DFT results

SrMgSi2 (Pnma); r²SCAN; bulk modulus 57 GPa
tetragonal intermetallic LaY4Mg5 (P4/mmm); r²SCAN; μ_La -0.11 μ_B
rhombohedral BeCN2 (R-3m); r²SCAN; ρ 2.51 g/cm3; E_compound − E_competing phases 324 meV per atom; crystal binding energy relative to isolated atoms 5.52 eV/atom
orthorhombic GaIn4As5 (gallium indium arsenide) (Imm2); evGW0@r²SCAN; calculated energy band gap 0.48 eV; vs lab value: In0.8Ga0.2As (alloy, zinc blende, F-43m): band gap 0.55 eV (film, 77 K, photoluminescence)
tetragonal intermetallic PtCuIn4 (P4/mmm); r²SCAN; V/N 21.4 Å³ per atom
monoclinic Cs3La2CeTe6 (cesium lanthanum cerium telluride) (C2/m); r²SCAN+rVV10; μ_Ce 1.04 μ_B
Ba2CuF6 (Cmce); r²SCAN; effective electron mass in the c direction 8.1 m₀; b-axis electron effective mass 9.3 m₀
W5Si3-type pentavanadium trisilicide; r²SCAN; shear modulus μ 130 GPa; Young's modulus E 324 GPa; negative ratio of transverse to axial strain 0.24; ρ 5.48 g/cm3; bulk modulus −V(∂P/∂V) 208 GPa; elastic anisotropy (universal index) 0.13; vs lab value: shear modulus 101 GPa, Young's modulus 257 GPa (D8m), Poisson's ratio 0.271, density 5.33 g/cm³ (tetragonal, W5Si3 type, high-temperature phase)
monoclinic CdCu2Se3SnTe (Cm); r²SCAN+rVV10; one-dimensional rms displacement of Cu atoms at 298 K 0.145 Å; one-dimensional rms displacement of Cd atoms at 298 K 0.137 Å; one-dimensional rms displacement of Sn atoms at 298 K 0.109 Å; one-dimensional rms displacement of Te atoms at 298 K 0.115 Å; one-dimensional rms displacement of Se atoms at 298 K 0.115 Å
cubic MoFeSi (molybdenum iron silicide) (F-43m), at a temperature of 300 K; r²SCAN; percentage ratio of third-order to harmonic forces under classical thermal sampling 10; percentage contribution of four-phonon processes to the scattering of heat-carrying phonons 2; 100 × κ_C/(κ_P + κ_C) 0.00
RbYMgTe3 (Cmcm); r²SCAN+rVV10; EFG V_zz (Mg) -0.84 ×10²¹ V/m²; EFG asymmetry parameter η at the Mg site 0.26; Mg quadrupolar coupling magnitude 4.03 MHz; highest-frequency Mg NQR line 1.19 MHz
trigonal Sc2ZrN3 (scandium zirconium nitride) (P-3m1); r²SCAN; imaginary part of the interband dielectric function at 0.5 eV 4.1; imaginary part of the interband dielectric function at 0.75 eV 39; imaginary part of the interband dielectric function at 1 eV 8.4; imaginary part of the interband dielectric function at 1.25 eV 3.3; imaginary part of the interband dielectric function at 1.5 eV 1.6; imaginary part of the interband dielectric function at 2 eV 0.52
monoclinic KS2SeSiTl (C2/m); HSE06; calculated energy band gap 2.68 eV
Sc2Pt (Pnma); r²SCAN; ε′(633 nm) -0.21; imaginary part of the dielectric constant at a wavelength of 633 nm 19
triclinic ScIn(OCN)2(OH)4 (P1); HSE06; net spin moment 0.00 μB/atom
Sr2Pd7In12 (P-6); r²SCAN; number of 4d electrons per palladium atom in filled states 9.4; occupied Pd 4d band centre relative to E_F -3.24 eV; number of 5s electrons per indium atom in filled states 1.1; occupied In 5s band centre relative to E_F -5.75 eV; number of 5p electrons per indium atom in filled states 2.1; occupied In 5p band centre relative to E_F -3.21 eV
hexagonal Nb3MnP4 (niobium manganese phosphide) (P-6m2); r²SCAN+rVV10; formation energy -0.98 eV/atom
tetragonal intermetallic TiTc2 (110) (I4/mmm); the study of adsorption in BEEF-vdW (on RPBE's structures); BEEF-vdW ensemble spread in ΔE_ads(CO) 0.23 eV
orthorhombic STe4Zn5 (Imm2), native S interstitial, under the most favorable growth conditions for the defect; r²SCAN+rVV10 with HSE06 band edges (remark: further charges may be stable); formation energy at the VBM for charge state 0 1.82 eV; formation energy at the VBM for charge state -1 3.97 eV; formation energy at the VBM for charge state -2 5.22 eV
CoAl2 (Fddd); r²SCAN; density of electronic states at ε_F 0.50 per eV per atom
tetragonal BaAg2AlS4 (barium silver aluminum sulfide) (I-42m); HISS; electronic DOS in a window of about ±0.2 eV centered on the Fermi energy 0.325 states/eV per atom
Zn2GeTe4 (I-4), temperature: 600, bands: hse06, carriers: electrons, doping: 19; perturbation theory (r²SCAN); electronic relative permittivity ε_el provided to AMSET 10.5
triclinic NaCu2HfCl8 (sodium copper hafnium chloride) (P-1); r²SCAN+U+rVV10; mean-field estimate of the ordering temperature 334 K; Θ_CW 322 K; energy span of the magnon dispersion 685 meV; maximum magnon velocity 9.1 km s⁻¹
monoclinic La2TiN3 (lanthanum titanium nitride) (C2/c); HISS; calculated HISS band gap 0.00 eV